[r²SCAN] Ag6S2F3 [P-1]: elastic modulus c24 = -1.0 GPa, elastic modulus c25 = -2.3 GPa, elastic modulus c26 = -6.1 GPa, elastic modulus c34 = -2.3 GPa, elastic modulus c35 = -2.3 GPa, elastic modulus c36 = -6.8 GPa
[HSE] InSiSe3 [P-31m]: computed minimum direct band gap = 2.11 eV
[r2SCAN+rVV10 with HSE06 band edges] Sr2TbAlSe5 [Cmc21, No. 36], Mg at the Al position (MgAl) (remark: 4f levels left out): charge-state transition level (0/1-) referenced to the VBM = 0.56 eV, charge-state transition level (0/1-) under the CBM = 1.90 eV
[r2SCAN+rVV10] TlYTe4 [I4/mcm, No. 140]: shear modulus = 19 GPa, elastic modulus (E) = 49 GPa
[r2SCAN+U] SrCr2SnO6 [R3], at 300 K: frequency at 50% cumulative lattice thermal conductivity for 100 nm grains = 83 1/cm, frequency at 90% cumulative lattice thermal conductivity for 100 nm grains = 223 1/cm
[r²SCAN] La4Mg [I4/m, No. 87]: computed electronic band gap = 0.00 eV
[r²SCAN] Mg2ZrIn3 [Cmmm, No. 65]: interband ε2 at 3 eV = 21, interband ε2 at 5 eV = 6.0
[r2SCAN+rVV10] KHgSbTe3 [Cmc21, No. 36]: formation energy from the elements = -0.46 eV atom⁻¹
[r²SCAN] Mg2AgAu3 [C2/m, No. 12]: CIELAB lightness L* = 87, CIELAB a* = 2, b* coordinate in CIELAB colour space = 4, CIELAB chroma = 5
[r2SCAN+rVV10] Mo0.381Zr0.619S2 [P-3m1, No. 164], random alloy: mixing energy per atom (ΔE_mix) = 39.7 meV atom⁻¹, mixing enthalpy interaction parameter = 0.505 eV per shared site, net spin magnetic moment per atom = 0.13 μB/atom, crystallographic density Dx = 4.10 g/cm3, relative volume of mixing ΔV_mix/V_Vegard = 1.5 %
[r²SCAN] Cu2Mg7O9 [P-1, No. 2]: specific heat capacity at constant volume cV (T = 298 K) = 0.774 kJ/(kg K)
[r²SCAN] Ta2PtCu3 [R-3m, No. 166], in the Ta2PtAl3 lattice (remark: without LO-TO splitting): highest-frequency Γ mode without LO–TO splitting = 301 1/cm
[r2SCAN with HSE06 band edges] Ca2Al2Sn2O9 [Pbcn, No. 60], Ca monovacancy (VCa), under the most favorable growth conditions for the defect: energy of formation for net charge +2 with the electron chemical potential at the VBM = 3.34 eV, energy of formation for net charge -1 with the electron chemical potential at the VBM = 5.78 eV, energy of formation for net charge -2 with the electron chemical potential at the VBM = 7.86 eV
[DSH] InAlN2 [Cm, No. 8]: computed maximum gap around the Fermi energy = 2.896 eV, computed energy gap between occupied and unoccupied states = 2.896 eV; vs observed: Al0.5In0.5N (alloy, wurtzite, P63mc): optical gap = 2.56 eV (film, sputtered on sapphire, degenerate n-type 10^20-10^21 cm-3, Burstein-Moss shifted)
[PET-OMAD-S (machine-learned potential)] Cs4IF3 [Pm-3m, No. 221]: bulk modulus = 15 GPa
[r2SCAN with HSE06 band edges] ScIn(BO3)2 [R-3, No. 148], In on the Sc site (InSc), under the most favorable growth conditions for the defect (remark: further charges may be stable): energy of formation for net charge 0 with the electron chemical potential at the VBM = 0.07 eV
[GGA-PBEsol] Ta3AlB8 [P6/mmm, No. 191]: bulk modulus = 262 GPa
[r²SCAN] Sb2O5 [Cmmm]: formation energy from the elements = -1.32 eV atom⁻¹; vs observed: Sb2O5 (C2/c): formation enthalpy = -971.9 kJ/mol (298 K, Barin thermochemical tables)
[r²SCAN] CmPt2 [Fd-3m, No. 227]: volume = 19.1 Å³/atom
[HSE06 + SOC] PtSi3P2 [P1]: number density of carriers of each sign without doping at 600 K = 1.7e+15 cm⁻³, number density of carriers of each sign without doping at 900 K = 1e+17 cm⁻³
[HSE] gadolinium aluminate [P63/mmc, No. 194]: computed minimum direct band gap = 5.46 eV; vs observed: GdAlO3 (Pnma): optical gap = 7.08 eV (host exciton energy)
[HSE] NaZnPO4 [I-4]: computed minimum direct band gap = 6.56 eV, computed Eg (with SOC) = 6.00 eV
[r²SCAN] Na5HBr3F [Cm, No. 8]: lowest zone-centre optic mode frequency (negative when imaginary) = 42.21 1/cm, mean electronic dielectric constant ε∞ = 2.600, isotropically averaged refractive index n(λ → ∞) = 1.613
[r2SCAN+rVV10] Si26.8B12O40.4N20.8 glass (remark: a learned potential made the glass; the cells have voids): optical relative permittivity ε_opt = 2.61, εs = 4.71
[HSE] YZr2Rh [P4mm, No. 99] (remark: doubtful: it relaxed to a cell whose proportions differ from the given one's by over 8%): lowest zone-centre optic mode frequency (negative when imaginary) = 70.49 1/cm
[r2SCAN + SOC] Ni3Pt3Al2 [Pmmm]: magneto-crystalline anisotropy energy density K_MCA = 0.44 MJ/m³, MCA energy = 0.096 meV per magnetic atom, spin part of the magnetisation = 0.20 T
[HSE] CoSnF4 [P-1]: max abs(m) in Co atomic spheres = 2.66 μB
[r²SCAN] TlBa2(OH)7 [C2/c, No. 15]: Vzz at the Tl nucleus = -21.6 ×10²¹ V/m², EFG asymmetry parameter η at the Tl site = 0.51, Vzz at the Ba nucleus = -4.16 ×10²¹ V/m², EFG asymmetry parameter η at the Ba site = 0.41, magnitude of e²qQ/h at the Ba site = 23.8 MHz, maximum barium nuclear quadrupole resonance (NQR) frequency = 12.2 MHz
[r2SCAN+U] LuNi0.75Co0.25O3 [Pnma], random alloy: formation energy from the elements = -2.50 eV atom⁻¹
[r²SCAN] Ca2AlSi3 [Imm2, No. 44]: interband ε2 at 0.5 eV = 24, interband ε2 at 0.75 eV = 26, interband ε2 at 1 eV = 27, interband ε2 at 1.25 eV = 25, interband ε2 at 1.5 eV = 16, interband ε2 at 2 eV = 10
[r²SCAN] Ta6CrRu [I4/mmm, No. 139]: spectral width of the hyperbolic regime = 0.00 eV, average interband contribution to Im(ε) in the 800–2500 nm range = 37
[HSE06 + SOC] Sr3CaPtO6 [R-3c, No. 167], electrons: maximum S²σ/τ at 300 K = 22 ×10¹⁰ W/(m K² s), maximum S²σ/τ at 600 K = 27 ×10¹⁰ W/(m K² s), maximum S²σ/τ at 900 K = 27 ×10¹⁰ W/(m K² s)